Calculated properties

* monoclinic Sn4CO (P2/m): MS0 volume per atom 19.0 A^3/atom
* MgAu2F8 (C2/m): SevenNet-l3i5+D3(BJ) (machine-learned potential) volume per atom 14.1 A^3/atom; vs experiment: MgAu2F8 (P21/c): volume = 14.02 Å³/atom (diffraction)
* tetragonal Zr4CuSi (P4/mcc): DFT-r2SCAN volume per atom 19.3 A^3/atom
* monoclinic KTl2BSe3 (P2_1/m): r2SCAN+rVV10 volume per atom 27.4 A^3/atom
* orthorhombic ZrMoSi (Pnma): MACE-MPA-0 (machine-learned potential) volume per atom 17.0 A^3/atom
* rhombohedral Na3In2Hf4N8F (R-3m): DFT-HSE06 volume per atom 13.3 A^3/atom
* tetragonal Hf3ZrO8 (P-4m2): DFT-PBEsol volume per atom 10.9 A^3/atom
* alpha-Ti (P6_3/mmc): DFT-r2SCAN volume per atom 17.3 A^3/atom; vs experiment: volume = 17.66 Å³/atom (diffraction)
* trigonal KLaSe2 (P-3m1): WC volume per atom 32.0 A^3/atom
* triclinic InPO4·H2O (P-1): DFT-r2SCAN volume per atom 10.3 A^3/atom; vs experiment: volume = 10.28 Å³/atom (diffraction)
* triclinic Cu3Mo2O8(OH)2 (P-1): r2SCAN+U volume per atom 12.2 A^3/atom; vs experiment: volume = 12.19 Å³/atom (296 K, diffraction)
* La4Rh4O11 (Pm): DFT-r2SCAN volume per atom 13.0 A^3/atom
* Ba2MgZn3Sn4 (P-4m2): DFT-r2SCAN volume per atom 26.4 A^3/atom
* Zr2HfS2Se4 (P3m1), -0.75% biaxial strain in the (0001) plane: rVV10 volume per atom 24.7 A^3/atom
* tetragonal Mo3Si4 (I4/mmm): DFT-r2SCAN volume per atom 13.7 A^3/atom
* monoclinic S (P2_1/c): r2SCAN+D4 volume per atom 24.8 A^3/atom; vs experiment: S (Fddd): volume = 25.76 Å³/atom (298 K, diffraction)